DFT results

CaPtO$_2$ [P4/mbm]
functional: r2SCAN
ΔE$_f$: -1.78 eV/atom

RbKPb$_2$S$_3$ [Cm]
functional: BEEF-vdW
ΔE$_f$: -0.84 eV/atom

CoIr$_5$ [Amm2]
functional: r2SCAN
ΔE$_f$: 0.06 eV/atom

Ba$_2$LuWO$_6$ [R-3m]
functional: r2SCAN+U
ΔE$_f$: -3.17 eV/atom

Zr$_3$NiSi$_3$ [Pnma], no spin
functional: r2SCAN
ΔE$_f$: -0.67 eV/atom

Co$_6$B [P2$_1$/m]
functional: r2SCAN
ΔE$_f$: -0.06 eV/atom

RuPd2NiSi4 [Pm]
functional: LAK
remark: doubtful: it includes the strain energy of another functional's geometry
ΔE$_f$: -0.38 eV/atom

CsPb$_2$VBr$_8$ [P-1]
functional: r2SCAN+U+rVV10
ΔE$_f$: -1.22 eV/atom

HfGeO4 [P-421m]
functional: PBEsol
ΔE$_f$: -2.55 eV/atom

Fe$_3$Al (triiron aluminide) [Fm-3m]
functional: rev-vdW-DF2
ΔE$_f$: -0.19 eV/atom
experimental value: formation enthalpy = -78 kJ/mol (assessed experimental data)

Cr$_3$FeAl$_4$ [P4/mmm]
functional: mBEEF
remark: not the ground state
ΔE$_f$: -0.20 eV/atom

C$_{10}$H$_{14}$GeN$_6$O$_4$ [C2/c]
functional: r2SCAN+rVV10
ΔE$_f$: -0.21 eV/atom